## Ba2Cr2N5 in C2/c, no. 15
r²SCAN results
volume: 15.9 Å³/atom

## ordered In0.5Sc0.5N in P3m1, no. 156
GW (G0W0@PBE) results
theoretical band gap: 2.18 eV

## CaSb2S4 in R-3m
r²SCAN results
remark: without LO-TO splitting
top optical phonon: 290 cm-1

## ErNi2Ge2 in I4/mmm, no. 139
GGA-PBE results
density: 8.89 g/cm³
energy above competing phases: -37 meV/atom
states at Fermi level: 0.65 per eV per atom

## Tl3ScCl6 in Fm-3m, no. 225
r²SCAN results
density: 4.45 g/cm³
cohesive energy: 3.45 eV/atom

## V4S9I4 in P4/nmm, bands: r2scan
constrained RPA (on r²SCAN's bands without spin) results
repulsion U in the frontier d bands by constrained RPA: 1.7 eV
ratio U/W of the frontier d bands by constrained RPA: 2.74
ratio of the cost of moving an electron between two ions to its orbitals' spread by hopping: 2.21

## Mg2GaB3 in P3m1, no spin
r²SCAN results
energy of formation: -0.13 eV/atom

## Ba2LaSbO6 in C2/m, no. 12
GGA-PBE results
density: 6.35 g/cm³
energy above competing phases: -69 meV/atom
cohesive energy: 5.53 eV/atom

## δ-Al3Ni2, uniaxially strained by +1% along [0001]
GGA-PBEsol results
density of states within about 0.2 eV of the Fermi level: 0.261 states/eV per atom
Drude plasma energy (mean over directions): 5.379 eV
Drude plasma energy (in the basal plane): 5.754 eV
Drude plasma energy (along c): 4.536 eV
resistivity times mean free path, ρλ (mean over directions): 13.37 10⁻¹⁶ Ω m²
resistivity times mean free path, ρλ (in the basal plane): 11.77 10⁻¹⁶ Ω m²

## Tl2SeCl6 in Fm-3m, no. 225
r²SCAN+rVV10 results
energy of formation: -0.89 eV/atom

## Li2MoO3S in Pmn21, no. 31
HSE06 results
theoretical least direct gap: 3.95 eV

## Li4TlI5 in I4/m, no. 87
r²SCAN+rVV10 results
volume: 30.5 Å³/atom

## BiCdAsBr2 in P3m1
r²SCAN+D4, averaged at 300 K results
mean hole mass: 0.72 mₑ

## MgAl2H8 in P-3m1, no. 164, ultrathin sheet, N = 2 layers
SevenNet-0+D3(BJ) (machine-learned potential) results
cleavage energy: 0.39 J/m2

## Ba3Co2Si4O14 in C2, no. 5
r²SCAN results
largest spin moment on one atom: 2.980 μB

## ordered In0.5Ga0.5Sb in P3m1, no. 156, (11-20) surface plane, 9.1 Å slab
r²SCAN+D4 results
theoretical smallest direct gap: 1.244 eV
measured: bulk In0.5Ga0.5Sb (alloy, F-43m): band gap = 0.43 eV

## K2TaTlPo4 in I-42m
r²SCAN+rVV10 results
density: 6.94 g/cm³
energy above competing phases: 23 meV/atom
cohesive energy: 3.30 eV/atom

## WS2 in P63/mmc, no. 194, under biaxial strain of +0.5% in the (0001) plane
PBE+D3(BJ) results
static permittivity: 11.7

## Fe5O6 in P-1, no. 2
r²SCAN+U results
magnetisation: 0.00 T
lead of parallel spins over the best other order: -93 meV per magnetic atom

## CsCl-type YZn, uniaxially strained by +1.5% along [001]
LDA results
volume: 20.9 Å³/atom
measured: unstrained YZn (Pm-3m): volume = 22.56 Å³/atom (diffraction)

## hexagonal close-packed Re, under biaxial strain of +1.2% in the (0001) plane
r²SCAN results
remark: without LO-TO splitting
top optical phonon: 107 cm-1

## TiCuAl2 in P-6m2
r²SCAN results
remark: without LO-TO splitting
top optical phonon: 343 cm-1

## L12 TiPd3, pH: 7
a Pourbaix diagram (r²SCAN, with tabulated energies of ions and oxides) results
driving force to decompose in water at pH 7 and 1.23 V: 2.35 eV per atom
share of its atoms other than O and H that dissolve or leave as gas at pH 7 and 1.23 V: 0.0 %
volume of the solids with oxygen that it turns into at pH 7 and 1.23 V, over its own: 1.8

## B2 AuZn in Pm-3m
GGA-PBE results
density: 13.47 g/cm³
energy above competing phases: 8 meV/atom
cohesive energy: 2.29 eV/atom
states at Fermi level: 0.25 per eV per atom

## Tl2SrO2F4 in Ccce, no. 68
GGA-PBE results
density: 7.22 g/cm³
energy above competing phases: 14 meV/atom
cohesive energy: 3.92 eV/atom

## wurtzite SnC, (11-20) surface plane, H-capped slab of thickness 5.3 Å
HSE06@PBE results
theoretical band gap: 3.83 eV

## tetragonal PbO
HSE06+D3 results
volume: 19.1 Å³/atom
measured: volume = 19.83 Å³/atom (295 K, diffraction)

## GeSb2Se4 in R3m, no. 160, ultrathin sheet, N = 2 layers
rev-vdW-DF2 results
cleavage energy: 0.39 J/m2

## rock-salt YSe in Fm-3m, -2% biaxial strain in the (001) plane
GGA-PBEsol results
density of states within about 0.2 eV of the Fermi level: 0.463 states/eV per atom
mean Fermi velocity: 8.774 10⁵ m/s
Drude plasma energy (mean over directions): 6.732 eV
Drude plasma energy (in the basal plane): 6.794 eV
Drude plasma energy (along c): 6.608 eV
resistivity times mean free path, ρλ (mean over directions): 10.16 10⁻¹⁶ Ω m²

## ordered In0.5Ga0.5N in R3m, no. 160
HSE06 results
theoretical band gap: 1.30 eV
measured: In0.5Ga0.5N (alloy, wurtzite, P63mc): band gap = 1.75 eV (film, 295 K, optical absorption)

## WO3 in R3c, no. 161
r²SCAN+rVV10 results
volume: 12.9 Å³/atom
measured: WO3 (P21/c): volume = 13.22 Å³/atom (diffraction)

## Lu10Mn12AlC18 in I-43m, no. 217, double counting: fixed, kelvin: 600
PBEsol+DMFT at 600 K with a fixed double counting, paramagnetic results
paramagnet's gap by DMFT: 0.0 eV
mass enhancement by DMFT: 1.5
electronic heat capacity coefficient γ by DMFT, per formula unit: 69.9 mJ/(mol K²)
paramagnet's largest lasting local moment along one axis by DMFT: 0.4 μB
largest instantaneous local moment along one axis by DMFT: 1.94 μB